Computed values

When AlPtSn in F-43m, #216 is calculated with r2SCAN+rVV10, the net magnetic moment μ is 0.00 μB per atom. We ran r2SCAN+rVV10 on CaN2Sn in I-42d, #122 and found that its net magnetic moment μ is 0.00 μB per atom. When rock-salt dysprosium antimonide is calculated with r2SCAN+rVV10 (remark: 4f moments left out), the net magnetic moment μ is 0.00 μB per atom. Experimentally, DySb (Fm-3m) has a saturation moment per atom of 5 μB (tetragonally distorted rocksalt, field-induced ferromagnetic, single crystal, 1.8 K, magnetisation). We ran r²SCAN on AlIn2Ti5 in I4/mmm, #139 (remark: the magnetic order is undecided) and found that its net magnetic moment μ is 0.00 μB per atom. We ran r2SCAN+U on Br7Rb4U in C2/m, #12 and found that its net magnetic moment μ is 0.25 μB per atom. We ran DFT-LDA on AlMnNb in P63/mmc, #194 (on the lattice of TiNbAl) and found that its net magnetic moment μ is 0.74 μB per atom. When spinel ZnGa2O4 in Fd-3m is calculated with r²SCAN, the net magnetic moment μ is 0.00 μB per atom. We ran r²SCAN on Nb4Ta5Ti in P4/mmm, #123 and found that its net magnetic moment μ is 0.00 μB per atom. We ran r²SCAN on Mg2Pt4Ge in P4/mmm and found that its net magnetic moment μ is 0.00 μB per atom. We ran r2SCAN+rVV10 on Pu2Rb3S6U in C2/m, #12 and found that its net magnetic moment μ is 1.08 μB per atom. When AlCo4Fe in C2/m, #12 is calculated with r²SCAN, the net magnetic moment μ is 1.61 μB per atom. When AsCe5S4 in I4/mmm, #139 is calculated with r²SCAN, the net magnetic moment μ is 0.36 μB per atom. We ran r²SCAN on Cu3Mg in P63/mmc, #194 and found that its net magnetic moment μ is 0.00 μB per atom. We ran r²SCAN on FeCoGa in P-3m1 and found that its net magnetic moment μ is 1.31 μB per atom. When MnO14P4V in P1, #1 is calculated with r2SCAN+U, the net magnetic moment μ is 0.20 μB per atom. We ran r2SCAN+U on MnO5ScTi in Cmc21, #36 (remark: the magnetic order is undecided) and found that its net magnetic moment μ is 0.50 μB per atom.